PBE+D3(BJ) run on In3GaSe4 (P3m1, #156), -1% (11-20) biaxial strain finished: energy relative to the unstrained cell = 1.077 meV/atom, mean in-plane stress, positive in tension = -0.590 GPa
r2SCAN+rVV10 run on BaSbO2(OH)3 (P-1, #2) finished: shear modulus = 21 GPa, Young's modulus = 56 GPa
a calculation of effective masses (r2SCAN on HSE06+D3's structure, without spin-orbit coupling) run on CuScSe2 (P3m1, #156) finished: hole mass in the lightest direction = 0.50 mₑ, hole mass in the heaviest direction = 0.67 mₑ, holes' distance to the next band at their edge = 0.00 eV, electrons' least distance to the next band, among the states near their edge = 1.35 eV, holes' least distance to the next band, among the states near their edge = 0.00 eV, mean mass of the heavier carrier in r2SCAN = 0.77 mₑ
HSE06 run on CuZnTeI (P3m1, #156) finished: net moment = 0.0 μB per atom
revPBE+D3(BJ) run on GaAl4As4P (R3m) finished: hole mass (harmonic mean over directions) = 0.236 m_e
r2SCAN+rVV10, from the optical spectrum run on Ta2Te (P4/nmm) finished: plasma energy of the free electrons = 2.38 eV
PBEsol run on ZnCS3 (R-3c, #167) finished: hole mass (harmonic mean over directions) = 0.740 m_e, shear modulus (Hill average) = 27.21 GPa, Young's modulus (Hill average) = 71.77 GPa, elastic constant C11 = 134.1 GPa, elastic constant C12 = 56.75 GPa
PBE run on BaTiPCl (R3m, #160) finished: mean Fermi velocity = 1.554 10⁵ m/s
r2SCAN run on Sr3CaHfO6 (R-3c, #167) finished: electronic permittivity = 3.66, lowest optical vibration at Γ = 93 cm⁻¹, highest vibration at Γ, with the longitudinal shift = 653 cm⁻¹
PBE run on W finished: density of states within about 0.2 eV of the Fermi level = 0.449 states/eV per atom, mean Fermi velocity = 8.271 10⁵ m/s
PBEsol run on TiCoBi (F-43m, #216) finished: volume = 18 Å³ per atom
PBEsol run on MgRh4Al3 (Im-3m, #229) finished: net moment = 0.0 μB per atom
PBEsol run on NiCuAl (P3m1, #156) finished: elastic constant C13 = 97.02 GPa, elastic constant C33 = 306.3 GPa, elastic constant C44 = 58.95 GPa, Drude plasma energy (mean over directions) = 5.921 eV, Drude plasma energy (in the basal plane) = 5.391 eV, Drude plasma energy (along c) = 6.859 eV
r2SCAN+rVV10 run on K2NaPO4 (I-4) finished: calculated band gap = 4.9 eV
r2SCAN run on Nb2NiB2H (P4/mbm, #127) finished: density = 7.69 g/cm³, energy above competing phases = 24 meV/atom, cohesive energy = 5.94 eV/atom, states at Fermi level = 0.31 per eV per atom
r2SCAN run on SrPb(CO3)2 (Cm, #8) finished: density = 5.30 g/cm³, energy above competing phases = 24 meV/atom, cohesive energy = 5.64 eV/atom
r2SCAN run on NbPtIn (Pnma, #62) finished: density = 11.92 g/cm³, energy above competing phases = 214 meV/atom, cohesive energy = 5.18 eV/atom, states at Fermi level = 0.44 per eV per atom
PBEsol run on FeSi-type ReSi finished: volume = 14 Å³ per atom [lab value: volume 13.61 Å³/atom (diffraction)]
r2SCAN run on Ba2AgO3 (Immm) finished: volume = 18 Å³ per atom
PBE+D3(BJ) run on WMoSe4 (Pm, #6), sheet, 2 monolayers finished: cleavage energy = 0.6 J/m²
PBE run on B2 OsSi, (110) surface finished: surface energy = 1.8 J/m²
HSE06 run on InSnSbO6 (P312) finished: calculated least direct gap = 2.41 eV, density = 7.03 g/cm³, energy above competing phases = 123 meV/atom
HSE06 run on ZnBe(CN2)2 (C222, #21) finished: volume = 11 Å³ per atom
r2SCAN run on Li2Mg2S3 (Imm2, #44) finished: energy of formation = -1.6 eV per atom
PET-OMat-S (machine-learned potential) run on MoN (P63/mmc, #194) finished: energy of formation = -0.5 eV per atom [lab value: MoN (phase not stated): formation enthalpy -17 kcal/mol]
PET-OMat-S (machine-learned potential) run on cubic SrF2 (Fm-3m, #225), (001) plane strained biaxially by -2.4%, remaining dimensions unchanged finished: lowest optical phonon at the zone centre (negative if imaginary) = 225.1 cm⁻¹
optB88-vdW run on VPd2 (Immm) finished: volume = 14 Å³ per atom [lab value: volume 14.18 Å³/atom (diffraction)]
optB86b-vdW run on B2 IrAl (Pm-3m, #221) finished: calculated band gap = 0.0 eV
DD-RSH-CAM with spin-orbit coupling run on InHfSe3 (P-3m1) finished: calculated excess of the least direct gap over the band gap by DD-RSH-CAM = 0.77 eV
HSE06 run on Hg2UO4 (C2/m, #12) finished: calculated least direct gap = 2.07 eV
PBEsol run on AlB2-type VB2 (P6/mmm, #191), pressure: 10 GPa finished: lattice constant a = 2.954 Å, lattice constant c = 2.947 Å, density = 5.409 g/cm³, mean distance to the nearest neighbour = 1.888 Å, shortest distance from V to its first shell of neighbours = 2.254 Å, longest distance from V to its first shell of neighbours = 2.254 Å [lab value: VB2 (hexagonal, P6/mmm) at ambient pressure: a = 3, c = 3.1 Å, density 5.1 g/cm³ (theoretical density)]
r2SCAN run on LuOF (R-3m, #166) finished: density = 9.30 g/cm³, energy above competing phases = 14 meV/atom, cohesive energy = 6.77 eV/atom